LiPa3O8 (Pm-3m) / hybrid DFT (HSE06) / V/N: 12.4 Å³ per atom
hexagonal AgCd₂Te₃Tl (P6₃/mmc) / r²SCAN+rVV10 / V/N: 32.4 Å³ per atom
orthorhombic LaO₃ (Cmcm) / BLYP / V/N: 14.3 Å³ per atom
rhombohedral Ni₇Ta₆ (R-3m) / DFT (r2SCAN) / V/N: 13.6 Å³ per atom
δ-niobium(III) nitride / r²SCAN+D4 / V/N: 10.7 Å³ per atom [experiment: volume 10.57 Å³/atom (diffraction)]
orthorhombic AgIn₂LiSe₄ (Fmm2) / DFT-PBEsol / V/N: 26.4 Å³ per atom
tetragonal Ge₄Pd₃Sr₂Zn (P-4m2), +1% uniaxial strain along [001] / DFT (r2SCAN) / V/N: 19.9 Å³ per atom
LaAu3Sn (Cmcm) / DFT (r2SCAN) / V/N: 23.4 Å³ per atom
hexagonal Ir₂NiSi₃Ti₃ (P-62m) / DFT-PBEsol / V/N: 13.6 Å³ per atom
tetragonal Ge₄N₄PtZn (P4₂/mcm) / DFT (r2SCAN) / V/N: 31.2 Å³ per atom
orthorhombic Ca₃SSi (Imma) / DFT-PBEsol / V/N: 27.5 Å³ per atom
hexagonal CdMgSe₃Zn (P6₃mc), at 3 GPa / hybrid DFT (HSE06) / V/N: 24.8 Å³ per atom